[DFT (PBEsol)] hexagonal Mg-Pt compound MgPt (P-6m2): cell volume per atom = 15.8 Å³ per atom
[DFT (PBEsol)] wurtzite OZn, 2.5 GPa: CBM effective mass = 0.13 m_0 [experiment: OZn (P63mc) at ambient pressure: electron mass 0.3 m_e]